Benchmark for zircon-type YAsO4 (I41/amd)

Lattice constant c: calculated: r²SCAN0 6.264 Å; revTPSS 6.313 Å; r²SCAN+rVV10 6.289 Å; GGA-PBE 6.36 Å; revPBE 6.367 Å; B3LYP 6.345 Å; MS2 6.289 Å; GGA-PBEsol 6.298 Å; optB86b-vdW 6.319 Å; r²SCANh 6.281 Å; r2SCAN meta-GGA 6.316 Å; DFT-LDA 6.23 Å; PBE0 6.286 Å; HSE06 hybrid DFT 6.277 Å | experiment: 6.272 Å (chernovite, single crystal); 6.282 Å (tetragonal); 6.248 Å (zircon); 6.289 Å (single crystal, single-crystal X-ray diffraction)
Volume: calculated: HSE06 hybrid DFT 13.09 Å³/atom; revPBE 13.79 Å³/atom; MS2 13.08 Å³/atom; r²SCAN0 12.89 Å³/atom; GGA-PBE 13.51 Å³/atom; HSEsol 12.78 Å³/atom; r²SCANh 13.02 Å³/atom; DFT-LDA 12.63 Å³/atom; GGA-PBEsol 13.09 Å³/atom; rVV10 13.49 Å³/atom; revPBE+D3 13.24 Å³/atom; r2SCAN meta-GGA 13.11 Å³/atom; SCAN 13.05 Å³/atom; PBE0 13.08 Å³/atom | experiment: 12.40 Å³/atom (diffraction)
Bulk modulus: calculated: HSE06 hybrid DFT 136 GPa; AFQMC on the volume (with the RPA's size correction and r²SCAN's curve) 136.8 GPa; GGA-PBEsol 136.6 GPa; r²SCAN+rVV10 145 GPa; DFT-LDA 147.7 GPa; SevenNet-l3i5 (machine-learned potential) 123.7 GPa; GGA-PBE 122.9 GPa; PET-OMAD-S (machine-learned potential) 132.8 GPa; r2SCAN meta-GGA 140 GPa | experiment: 142 GPa (zircon, powder, 300 K, high-pressure XRD)
Lattice constant a: calculated: vdW-DF-cx 7.058 Å; vdW-DF3-opt2 7.068 Å; r²SCAN+rVV10 7.04 Å; rVV10 7.119 Å; HSE06 hybrid DFT 7.062 Å; GGA-PBEsol 7.064 Å; HSE06+D3 7.008 Å; r²SCANh 7.052 Å; HSEsol 7.009 Å; GGA-PBE 7.15 Å; r2SCAN meta-GGA 7.071 Å; PBE0 7.067 Å; revTPSS 7.105 Å; rev-vdW-DF2 7.08 Å | experiment: 7.039 Å (chernovite, single crystal); 7.044 Å (zircon)
Heat capacity at 300 K: calculated: r2SCAN meta-GGA 109.9 J/(K mol YAsO4); PET-OMAD-S (machine-learned potential) 112.1 J/(K mol YAsO4); r²SCAN, quasi-harmonic to first order, at constant pressure, with the electrons' part, if any 110.4 J/(K mol YAsO4); PBEsol, quasi-harmonic to first order, at constant pressure, with the electrons' part, if any 111.6 J/(K mol YAsO4); first-order quasi-harmonic phonons in HSE06 (with r²SCAN's k-mesh correction) 109.8 J/(K mol YAsO4); GGA-PBEsol 111.7 J/(K mol YAsO4) | experiment: 120.75 J/(mol K) (heat capacity, single crystal, 298.15 K)
Highest zone-center phonon (calculated without LO-TO splitting): calculated: GGA-PBE 836 cm⁻¹; GGA-PBEsol 863 cm⁻¹; HSE06 hybrid DFT 903 cm⁻¹; r2SCAN meta-GGA 887 cm⁻¹; PET-OMAD-S (machine-learned potential) 850.9 cm⁻¹ | experiment: 896 cm⁻¹ (Raman)
Density: calculated: r2SCAN meta-GGA 4.81 g/cm³; GGA-PBE 4.654 g/cm³; HSE06 hybrid DFT 4.82 g/cm³; GGA-PBEsol 4.815 g/cm³; r²SCAN+rVV10 4.85 g/cm³ | experiment: 4.87 g/cm³ (chernovite); 4.866 g/cm³ (chernovite, single crystal, calculated from X-ray cell)